Simulation summary

Q: What does r²SCAN give for CaLuPd6Ge [R3m]?
A: The volume is 17.7 A^3/atom.

Task: estimate the GGA-PBEsol result for rock-salt PbSe [Fm-3m, no. 225] ((111) biaxial strain, ε = -1%) (remark: without LO-TO splitting).
Answer: highest-frequency Γ mode without LO–TO splitting 57 1/cm
Experiment gives unstrained PbSe (NaCl type, Fm-3m) a zone-centre TO phonon of 44 cm⁻¹ (77 K).

Q: What does r²SCAN give for orthorhombic Li5ScCl8 [Cmmm, no. 65] (remark: without LO-TO splitting)?
A: The highest-frequency Γ mode without LO–TO splitting is 389 1/cm.

Q: What does r²SCAN give for monoclinic ZnGa2TiN4 [P21, no. 4]?
A: The enthalpy of formation is -0.84 eV atom⁻¹.

Task: estimate the r²SCAN result for B2 VRu [Pm-3m, no. 221].
Answer: volume 13.5 A^3/atom
When it is measured, the volume is 13.37 Å³/atom (diffraction).

Task: estimate the an optimally tuned hybrid with spin-orbit coupling result for γ-InSe [R3m, no. 160].
Answer: computed band gap 1.36 eV
In the lab, InSe (R3m) shows a band gap of 1.25 eV (γ, single crystal, 298 K, PL peak energy, exfoliated multilayer flake about 20 nm thick, photoluminescence).

Task: estimate the GGA-PBEsol result for rock-salt PbTe [Fm-3m, no. 225] ((001) biaxial strain, ε = +2.25%).
Answer: ρ 7.967 g/cc, mean distance to the closest neighbouring atom 3.216 Å, smallest first-neighbour distance of tellurium 3.216 Å, longest Te bond length in the first coordination shell 3.294 Å and out-of-plane strain ε⊥ for the (001) orientation -0.150 %
Experiment gives unstrained PbTe (Fm-3m) a density of 8.16 g/cm³ (300 K).

Q: What does GGA-PBE give for tetragonal GaAl2P2As [I-4m2, no. 119]?
A: The bulk modulus B0 is 76 GPa.

Q: What does r2SCAN+rVV10 give for Na3ScBr6 [C2]?
A: The volume is 28.7 A^3/atom.
When Na3ScBr6 (P-31c) is measured, the volume is 29.78 Å³/atom (diffraction).

Q: What does r²SCAN give for tetragonal HfFe2Ge2 [I4/mmm, no. 139]?
A: The ρ is 9.54 g/cc, the crystal binding energy relative to isolated atoms is 4.94 eV atom⁻¹ and the D(EF) is 0.28 per eV per atom.

Task: estimate the GGA-PBE result for the (10-10) surface of hexagonal LaRh [P63/mmc, no. 194].
Answer: surface formation energy 0.88 J/m²

Task: estimate the r²SCAN result for tetragonal LiLaSiH [P4/nmm, no. 129].
Answer: volume 17.6 A^3/atom